First-principles data

compound	space group	system	measured	theory	remark	result
TiW2	No. 139	-	-	PET-OMat-S (machine-learned potential)	-	c44 49.13 GPa; Poisson's ratio (Voigt–Reuss–Hill average) 0.371; longitudinal sound velocity vl (polycrystalline) 4.457 km/s; speed of sound (shear waves, polycrystal) 2.018 km/s; θD from elastic constants 267.9 K
Ti2Ge2SbTe	No. 51	-	-	r2SCAN	-	magnetic moment per atom 0.00 μB per atom
Ti4CN3	No. 221	-	-	LDA	-	mean atomic volume 9.2 Å^3/atom
B1 LiBr	-	-	volume 20.81 Å³/atom (diffraction)	PBE	-	mean atomic volume 20.9 Å^3/atom
CuNBr	No. 64	-	-	r2SCAN+rVV10	-	E_f -0.23 eV/atom
rhombohedral Al4C3	-	under uniaxial strain of +0.8% in the [0001] direction	unstrained Al4C3 (R-3m): bulk modulus 233 GPa	PBEsol	-	K0 162 GPa
YScN2	No. 156	-	-	PBEsol	-	calculated band gap 1.19 eV
wurtzite BN	-	[1-100]–[0001] shear strain: +1.5%	unstrained BN (wurtzite, P63mc): bulk modulus 400 GPa (300 K)	PBEsol	-	K0 386 GPa
W2RhAl5	P4/mmm	-	-	PBEsol	without LO-TO splitting	highest-frequency Γ mode without LO–TO splitting 372 1/cm
ZrCu4Ag	No. 216	-	-	the RPA on formation and cohesion (on PBEsol's orbitals)	-	RPA atomization energy per atom 3.76 eV/atom
2H-BaMnO3	No. 194	double counting: following, kelvin: 600	-	PBEsol+DMFT at 600 K	-	magnetic-ion PDOS normalized to the total DOS at the poorer DMFT gap edge (0 when the gap is absent or determined by a wide band) 59 %
ZrNCl	No. 166	at 1.5 GPa	-	PBE+D3(BJ)	-	lowest q = 0 optical phonon frequency ν_opt (minus sign if imaginary) 127.5 1/cm; average lattice thermal conductivity at 300 K 13.47 W/(m K); κ_lat ⊥ c at 300 K 18.83 W/(m K); lattice thermal conductivity in the c direction at 300 K 2.752 W/(m K); average κL at 300 K (isotopically pure) 14.26 W/(m K)
ordered W0.5Mo0.5B2	No. 160	neutral tungsten on the molybdenum site, supercell of 24 atoms	-	PBE	-	DOS within ~0.4 eV of EF 0.274 states/eV per atom
Sc2PtSn	No. 11	-	-	the RPA on formation and cohesion (on PBEsol's orbitals)	from white Sn	ACFDT-RPA formation energy -1.03 eV/atom
Sn2O3	P21/c	-	-	r2SCAN with independent particles and HSE06's gap, at long wavelengths	-	long-wavelength birefringence in the independent-particle approximation 0.078; index of refraction n(λ → ∞) at the independent-particle level 2.20
Al	-	(111) plane strained biaxially by -0.8%	unstrained Al (Fm-3m): plasma energy 15 eV, plasma energy 14.8 eV, plasma energy 14.76 eV (Drude parameter), product of resistivity and mean free path 7.6 10⁻¹⁶ Ω m² (single crystal, by Fuchs' model, residual resistivity against thickness)	r2SCAN	-	DOS within ~0.2 eV of EF 0.355 states/eV per atom; average Fermi velocity 15.38 10⁵ m/s; free-carrier plasma energy averaged over all directions 12.36 eV; Drude plasma frequency for light polarized in the basal plane 12.30 eV; intraband plasma frequency ωp (E ∥ c) 12.49 eV; (ρλ)_avg over directions 5.328 10⁻¹⁶ Ω m²
AuCd	No. 194	lattice fixed to that of AuSn	-	RPBE	-	lowest q = 0 optical phonon frequency ν_opt (minus sign if imaginary) 68.12 1/cm
Li5Ba3N	No. 193	-	-	r2SCAN	-	mass per unit volume 2.57 g/cm3; energy above the lowest-energy combination of other phases 48 meV per atom; energy of cohesion 2.25 eV/atom; density of states at the Fermi level 0.59 per eV per atom
Ra3Mo2O5N2	No. 139	-	-	r2SCAN	-	mass per unit volume 8.43 g/cm3; energy above the lowest-energy combination of other phases 97 meV per atom; energy of cohesion 5.33 eV/atom
MgSnP2	Pmc21	-	-	r2SCAN	-	E_f -0.40 eV/atom
N3I	No. 11	-	-	r2SCAN	the crystal is unstable	energy release (−ΔE) on reactive uptake of O2 3.08 eV per molecule
4H-SiC:Al,Ge ([Al] = 10^20.5 cm⁻³, [Ge] = 10^19.8 cm⁻³, growth temperature 2075 °C, anion share 0.9)	-	-	-	VASP (PBEsol with hybrid band edges)	-	log10 of the hole concentration in cm⁻³ 18.11; common logarithm of the solubility per cubic centimeter 20.19; solute supersaturation Δμ 0.234 eV
BiSbS3	No. 62	-	-	r2SCAN+rVV10	-	mass per unit volume 5.72 g/cm3; energy above the lowest-energy combination of other phases 2 meV per atom; energy of cohesion 3.30 eV/atom
HfSnS2Se2	No. 6	two-dimensional structure, 2-layer slab	-	PBE+D3(BJ)	-	cleaving energy 0.37 J/m^2